Calculated properties

r2SCAN meta-GGA run on face-centered cubic gold finished: D(E) averaged from about 0.2 eV below to about 0.2 eV above E_F = 0.270 states/eV per atom, average v_F = 14.27 10⁵ m/s, direction-averaged Drude plasma frequency = 9.139 eV, (ρλ)_avg over directions = 8.521 10⁻¹⁶ Ω m²; vs experiment: plasma energy = 9 eV (Drude, interband term separate)
GFN1-xTB (tight binding) run on β-silver iodide, under 1 GPa pressure (remark: without LO-TO splitting) finished: top zone-centre optical mode = 151 1/cm; vs experiment: AgI (P63mc): highest zone-centre phonon = 112 cm⁻¹ (nanostructure, Raman scattering)
r2SCAN with spin-orbit coupling run on strontium magnesium arsenide (Sr2Mg7As6) (R-3) finished: bandgap computed using r2SCAN with SOC = 1.76 eV
PBEsol+SOC run on antifluorite lithium selenide finished: m_h* (harmonic average over directions) = 0.536 m0
DFT (PBE) run on molybdenum zirconium titanium nitride (Mo2ZrTiN4) (P4mm) (remark: doubtful: it includes the strain energy of another functional's geometry) finished: E_form = -0.90 eV atom⁻¹
PBEsol against the same mixture run on niobium beryllium boride (NbBe2B2) (I4/mmm), compare: mixture finished: formation energy with respect to competing phases (PBEsol) = 5 meV per atom
r2SCAN meta-GGA run on zirconium molybdenum silicide (ZrMoSi2) (R-3m) finished: E_form = -0.25 eV atom⁻¹
SevenNet-0+D3(BJ) (machine-learned potential) run on In2Ga5N7 (I-4m2), -1.6% biaxial strain in the (001) plane finished: total energy per atom referenced to zero strain = 3.861 meV per atom, mean in-plane normal stress in the tension-positive convention = -3.122 GPa
DFT (PBEsol) run on ordered Sn0.125Si0.875 (P3m1), In_Si (site 1 of 7), 1-in-28 replacement finished: D(E) averaged from about 0.4 eV below to about 0.4 eV above E_F = 0.118 states/eV per atom
r2SCAN meta-GGA run on La3CuGeS7 (P63), (10-12) surface (remark: may be polar) finished: surface energy = 0.72 J m-2
DFT (PBEsol) run on wurtzite gallium nitride, -0.8% (11-20) biaxial strain (remark: without LO-TO splitting) finished: top zone-centre optical mode = 692 1/cm; vs experiment: unstrained GaN (P63mc): highest zone-centre phonon = 692 cm⁻¹ (300 K, inelastic x-ray scattering)
r2SCAN meta-GGA run on sodium sulfite (P-3) finished: E_form = -1.81 eV atom⁻¹; vs experiment: formation enthalpy = -260.6 kcal/mol (hexagonal)